Computed values

At the DFT-r2SCAN level, AcOs<sub>2</sub>Si<sub>2</sub> (I4/mmm) shows a V/N of 19.0 Å³/atom.

According to r²SCAN+U, CaCrF<sub>6</sub> (Fm-3m) has a V/N of 16.9 Å³/atom. As measured, CaCrF6 (R-3) has a volume of 14.54 Å³/atom (diffraction).

According to N12, La<sub>2</sub>PtCuC (P4/mmm) has a V/N of 21.5 Å³/atom.

According to DFT-PBEsol, orthorhombic Cu<sub>2</sub>MnGeSe<sub>4</sub> has a V/N of 21.7 Å³/atom.

At the r²SCAN+rVV10 level, monoclinic CaMnCl4 (P2/m) shows a V/N of 24.9 Å³/atom.

According to DFT-r2SCAN, IrPdPt<sub>3</sub> (P-1) has a V/N of 15.0 Å³/atom.

According to DFT-r2SCAN, Zn<sub>2</sub>Ga<sub>8</sub>Al<sub>3</sub> (Cmmm) has a V/N of 18.1 Å³/atom.

According to DFT-HSE06, Ca3NP (P63/mmc) has a V/N of 21.4 Å³/atom. As measured, Ca3NP (Pm-3m) has a volume of 21.16 Å³/atom (diffraction).

According to r²SCAN+rVV10, PtN2 (Pa-3) (-0.5% biaxial strain in the (111) plane) has a V/N of 9.3 Å³/atom.

According to r²SCAN+SOC, SnPbSi (P-3m1) has a V/N of 31.6 Å³/atom.

At the DFT-r2SCAN level, Mg<sub>14</sub>VSn (Amm2) shows a V/N of 21.9 Å³/atom.

At the DFT-r2SCAN level, Hf3Ru4Al (R-3m) shows a V/N of 16.0 Å³/atom.

At the r²SCAN+D3(BJ) level, Sc<sub>3</sub>TeS<sub>2</sub> (P-3m1) (biaxial ε<sub>∥</sub> = -1.5%, (0001) plane) shows a V/N of 21.9 Å³/atom.

At the HSE06+D3(BJ) level, HfTi2Te6 (P-31m) (-1% biaxial strain in the (0001) plane) shows a V/N of 25.4 Å³/atom.

According to SevenNet-0 (machine-learned potential), AgAl<sub>4</sub> (I4/mmm) has a V/N of 16.8 Å³/atom.

According to DFT-r2SCAN, SrYF<sub>5</sub> (C2/c) has a V/N of 13.6 Å³/atom.

According to r²SCAN+rVV10, KNaPo (Pnma) has a V/N of 35.5 Å³/atom.

According to r²SCAN+U, Bi<sub>2</sub>MnScO<sub>6</sub> (C2/c) has a V/N of 13.1 Å³/atom.

At the DFT-PBEsol level, Tl3BiSe3 (R3m) shows a V/N of 29.5 Å³/atom.

At the DFT-HSE06 level, PbHg<sub>3</sub>S<sub>4</sub> (P-43m) shows a V/N of 28.2 Å³/atom.

According to DFT-r2SCAN, BaCa<sub>5</sub>O<sub>6</sub> (C2/m) has a V/N of 15.0 Å³/atom.

At the PET-MAD-S 1.6+D3(BJ) (machine-learned potential) level, C<sub>6</sub>H<sub>5</sub>N<sub>3</sub>OS (P2<sub>1</sub>) shows a V/N of 10.3 Å³/atom. In experiments on C6H5N3OS (P21), the volume is 10.86 Å³/atom (diffraction).

At the r²SCAN+rVV10 level, La<sub>2</sub>YScO (P4/mmm) shows a V/N of 25.4 Å³/atom.

According to CHGNet 0.3.0 (machine-learned potential), MoGeO<sub>4</sub> (P-42<sub>1</sub>m) has a V/N of 11.0 Å³/atom.